1. Ti₆ZnTe₂ [P6̄2m]: AM05 atomic volume 17.4 Å³ per atom
2. platinum ditelluride [P3̄m1]: optB86b-vdW atomic volume 25.0 Å³ per atom; vs lab value: volume 24.43 Å³/atom (diffraction)
3. NaPd₃Ge₂ [P6/mmm]: r2SCAN atomic volume 17.8 Å³ per atom
4. La₂Ru₃B₅ [C2]: r2SCAN atomic volume 14.4 Å³ per atom
5. ordered TiSe₀.₅S₀.₅ [P6̄m2], 3 + 3 superlattice: GFN1-xTB (tight binding) atomic volume 16.9 Å³ per atom
6. Zn₆Sb [P4/mmm]: r2SCAN atomic volume 17.3 Å³ per atom
7. ordered InSe₀.₇₅S₀.₂₅ [P1]: HSE06+D3 (remark: doubtful: it relaxed to a cell whose proportions differ from the given one's by over 8%) atomic volume 27.6 Å³ per atom
8. In₃VO₄ [Imm2]: SG4 atomic volume 17.7 Å³ per atom
9. Nb₂CoAl₄ [Cm]: PBEsol atomic volume 15.1 Å³ per atom
10. Ge₃Sn₈C [P3m1], -3% biaxial strain in the (0001) plane: GFN1-xTB (tight binding) atomic volume 27.3 Å³ per atom
11. Cd2SiO4 [Fddd]: r2SCAN atomic volume 12.5 Å³ per atom
12. Li₄UO₅ [I4/m], +2.25% biaxial strain in the (001) plane: r²SCAN+rVV10+SOC atomic volume 10.1 Å³ per atom